Simulation summary

crystal	space group	system	method	result	expt.
HfSi₂	P6₂22	-	r²SCAN	absorptive part of the interband relative permittivity at 0.5 eV 43; absorptive part of the interband relative permittivity at 0.75 eV 29; absorptive part of the interband relative permittivity at 1 eV 22; absorptive part of the interband relative permittivity at 1.25 eV 20; absorptive part of the interband relative permittivity at 1.5 eV 21; absorptive part of the interband relative permittivity at 2 eV 21	-
gamma-Ag₂WO₄	-	-	DD-RSH-CAM	calculated energy gap 4.58 eV	band gap 3.21 eV (powder, diffuse reflectance)
C₁₅H₁₀BF₂NO	P1̄	-	r2SCAN+rVV10	O NQCC (absolute value) 8.88 MHz; highest NQR transition frequency for O 2.62 MHz; EFG tensor eigenvalue Vzz for N 3.86 ×10²¹ V/m²; (Vxx − Vyy)/Vzz at the N site 0.28; N NQCC (absolute value) 1.91 MHz; highest NQR transition frequency for N 1.57 MHz	-
rhombohedral La2NiMnO6	R-3	(11-20) surface	r²SCAN	E_surf 1.32 J m⁻²	-
Pd₅CuAl₄	P4/mmm	-	r²SCAN	CIELAB lightness L* 83; color coordinate a* 0.00; b* value 26; chroma C* 26	-
C5NCl5	Pc	-	r2SCAN+rVV10	effective mass of electrons 2.50 m0	-
LaIBr₂	Cmcm	-	r2SCAN+rVV10	average Bader charge of La 1.98 e; average Bader charge of I -0.60 e; average Bader charge of Br -0.69 e	-
YAuGe	P6̄2m	-	r²SCAN	absorptive part of the interband relative permittivity at 3 eV 21; absorptive part of the interband relative permittivity at 5 eV 7.0	-